Calculated properties

Calculations on pyrite-type PtBi2 (Pa-3) with r²SCAN+rVV10 yield an E_hull of 7 meV/atom, a cohesive energy E_c of 4.01 eV/atom, a density of states at the Fermi level of 0.27 per eV per atom, an unrenormalized Sommerfeld coefficient γ_0 of 1.89 mJ/(mol K²), a ρ of 13.34 g cm⁻³ and a SOC-corrected formation energy of -0.190 eV/atom. Experiment gives PtBi2 (Pa-3) a Sommerfeld coefficient of 2.001 mJ/(mol K²) (by relaxation calorimetry, on a single crystal) and a density of 13.526 g/cm³ (pyrite, 298 K).
With PBEsol+DMFT, we obtain for monoclinic Mn₂SiGe (#4) a Sommerfeld coefficient γ of 36.540 mJ/(mol K²).
With DFT (r2SCAN), we obtain for hexagonal Hf₂TiZn₆ (#191) an E_hull of 40 meV/atom, a cohesive energy E_c of 3.17 eV/atom, a density of states at the Fermi level of 0.64 per eV per atom, an unrenormalized Sommerfeld coefficient γ_0 of 13.59 mJ/(mol K²), a ρ of 9.17 g cm⁻³ and a SOC-corrected formation energy of -0.250 eV/atom.
With PET-OMAD-S (machine-learned potential), we obtain for monoclinic In₂PAs (#11) a lowest q = 0 optical phonon frequency ν_opt (minus sign if imaginary) of 35.27 cm⁻¹, a mean linear thermal expansivity at 300 K of 6.672 ppm/°C, a thermodynamic Grüneisen parameter γ_th at 300 K of 0.734, an isobaric heat capacity at 300 K of 93.52 J/(mol K) and an entropy at 298.15 K of 145.76 J/(mol K).
Calculations on cubic V₃PdN (#221) with PBEsol+DMFT yield a Sommerfeld coefficient γ of 17.965 mJ/(mol K²).
Calculations on hexagonal Mn₂Au₃Al₃ (#193) with DFT (r2SCAN) yield an E_hull of 64 meV/atom, a cohesive energy E_c of 3.80 eV/atom, a density of states at the Fermi level of 0.27 per eV per atom, an unrenormalized Sommerfeld coefficient γ_0 of 5.20 mJ/(mol K²), a ρ of 9.42 g cm⁻³ and a SOC-corrected formation energy of -0.388 eV/atom.
With a learned potential, harmonic, at constant volume, without any electrons' part, on a structure that the potential relaxed and DFT didn't, we obtain for monoclinic SrLaMgRuO₆ (#4) a harmonic heat capacity at 298 K by a learned potential of 195 J/(mol K).
Calculations on tetragonal La₃Mg (#139) with DFT (r2SCAN) yield an E_hull of 35 meV/atom, a cohesive energy E_c of 3.42 eV/atom, a density of states at the Fermi level of 1.13 per eV per atom, an unrenormalized Sommerfeld coefficient γ_0 of 10.68 mJ/(mol K²) and a ρ of 5.46 g cm⁻³.